composition	cell volume V (experimental)
Sc2TiIr5B2 (P4/mbm, Z = 2, X-ray diffraction)	270.1 Å³, or 13.50 Å³ per atom
Sr7Cu44As23 (Fm-3m, Z = 4, 295 K, diffraction)	4697 Å³, or 15.87 Å³ per atom
NpCo2 (Fd-3m, 24 atoms per cell, diffraction)	349.4 Å³, or 14.56 Å³ per atom
Mg3Bi2 (La2O3 type, P-3m1, 5 atoms per cell, low-temperature alpha form)	140.4 Å³, or 28.07 Å³ per atom
PtAl2 (fluorite, Fm-3m, 12 atoms per cell, 298 K)	206.4 Å³, or 17.20 Å³ per atom
TmPO4 (xenotime, I41/amd, 24 atoms per cell)	278.9 Å³, or 11.62 Å³ per atom
EuPdGe3 (BaNiSi3 type, I4mm, Z = 2)	200.7 Å³, or 20.07 Å³ per atom
Co23B6 (Fm-3m, 116 atoms per cell, diffraction)	1145 Å³, or 9.87 Å³ per atom